Simulation summary

Mo0.25W0.75Te2 on PtSeS
functional: r2SCAN+rVV10 with HSE06 band edges
remark: this method failed a lab check: barrier for holes
hole barrier from the lower sheet into the upper: -1.73 eV

MnCoRh2 (P4/mmm)
functional: r2SCAN meta-GGA
states at the Fermi level per eV per atom of its element (Mn 3d): 0.32
states at the Fermi level per eV per atom of its element (Co 3d): 0.75
states at the Fermi level per eV per atom of its element (Rh 4d): 0.57

Cd3Mg5Se4Te4 (R3m)
functional: r2SCAN meta-GGA
density: 4.358 g/cm³
mean distance to the nearest neighbour: 2.669 Å
lattice constant a: 4.420 Å
lattice constant c: 86.80 Å
mean distance from the Mg site to its 4 nearest neighbours: 2.693 Å

CaLa5Ga6 (Cmmm)
functional: r2SCAN meta-GGA
computed band gap: 0.0 eV

TaCr3Al2C2 (P3m1)
functional: r2SCAN + spin-orbit coupling
magnetic anisotropy constant: 1.40 MJ/m³
magnetic anisotropy energy: 0.28 meV per magnetic atom

paracostibite (CoSbS), temperature: 300
functional: r2SCAN meta-GGA
lattice thermal conductivity along c at 300 K by the Boltzmann equation in r2SCAN: 12.69 W/(m K)
measured: thermal conductivity 7.86 W/(m K) (polycrystal, 98% dense, 300 K, laser flash with DSC heat capacity)

Ba3Al2(PO4)4 (P-1)
functional: r2SCAN meta-GGA
electron effective mass: 0.54 electron masses

corundum-type Mg4Ta2O9, point defect Al_Mg, Wyckoff position 4d (1/3, 2/3, 0.31)
functional: r2SCAN with HSE06 band edges
remark: further charges may be stable
emission width at 300 K (hole capture at charge 0): 0.75 eV

Mg2RuGe2 (C2/m)
functional: r2SCAN meta-GGA
formation energy: -0.3 eV per atom

Ni4GeB (C2/c)
functional: r2SCAN meta-GGA
remark: elastically unstable
elastic constant (C46): 36.5 GPa

HfNiSi (Pnma), mobile holes (h⁺)
functional: HSE06 + spin-orbit coupling
Seebeck coefficient at 300 K (doping 1e+18 per cm³): -30 μV/K
Seebeck coefficient at 300 K (doping 1e+19 per cm³): -30 μV/K
Seebeck coefficient at 300 K (doping 1e+20 per cm³): -22 μV/K
Seebeck coefficient at 300 K (doping 1e+21 per cm³): 28 μV/K

Ca2CdTeO6 (P2_1/c)
functional: r2SCAN meta-GGA
hole mass (at 8° from the normal to the ab plane): 2.0 m_e
hole mass (along b): 6.3 m_e
hole mass (at 8° from a): 7.3 m_e

Ca4Cu (C2/m)
functional: r2SCAN meta-GGA
permittivity at 633 nm (ε1): -9.0
permittivity at 633 nm (ε2): 4.1

Zr4N (Pm-3m)
functional: r2SCAN meta-GGA
unscreened plasma energy of free electrons: 4.48 eV
lowest plasmon: 12.43 eV
plasmonic quality −ε1/ε2 at 633 nm: 0.03
sunlight absorbed by an opaque piece: 41 %
daylight through a 10 nm film: 23 %
mean interband ε2 from 800 to 2500 nm: 33

C3H8CaNO7P (P21)
functional: r2SCAN+rVV10
field gradient Vzz (N): 2.51 ×10²¹ V/m²
field gradient's asymmetry (N): 0.81
quadrupole coupling size (N): 1.24 MHz
highest NQR line (N): 1.18 MHz

a-Hf0.7Y0.3O0.925N0.617
functional: r2SCAN+rVV10
remark: a learned potential made the glass; this method failed its lab check; its conductivities tend to be low
Allen-Feldman thermal conductivity at 300 K: 0.782 W/(m K)
thermal diffusivity at 300 K: 0.333 mm²/s

PdPtIn2 (Fm-3m)
functional: r2SCAN meta-GGA
unscreened plasma energy of free electrons: 7.80 eV
lowest plasmon: 11.50 eV
plasmonic quality −ε1/ε2 at 633 nm: 0.34
sunlight absorbed by an opaque piece: 30 %
daylight through a 10 nm film: 43 %
mean interband ε2 from 800 to 2500 nm: 6.4

InGa4N3Sb2 (Imm2)
functional: r2SCAN meta-GGA
density of states within about 0.2 eV of the Fermi level: 0.291 states/eV per atom

Ca3MgS4 (P4/mmm)
functional: r2SCAN meta-GGA
mean phonon frequency (Ca): 197 cm-1
mean phonon frequency (Mg): 153 cm-1
mean phonon frequency (S): 214 cm-1

Pb3Se2S (Immm)
functional: HSE06 hybrid DFT
computed band gap: 0.7 eV

Bi2InTe2Se2Cl (Cm)
functional: GGA-PBEsol
formation energy: -0.4 eV per atom

RuCuGa2 (P4/mmm)
functional: GGA-PBEsol
lowest optical phonon at the zone centre (negative if imaginary): 69.87 cm⁻¹

Sc2Mo2Cr7Co (P2_1), middle one of the dopant pairs
functional: PET-OMat-S (machine-learned potential)
interaction energy of the pair (negative for attraction): 0.027 eV

A15 Nb3Ir
functional: GGA-PBEsol
volume: 17 Å³ per atom
measured: volume 16.89 Å³/atom (diffraction)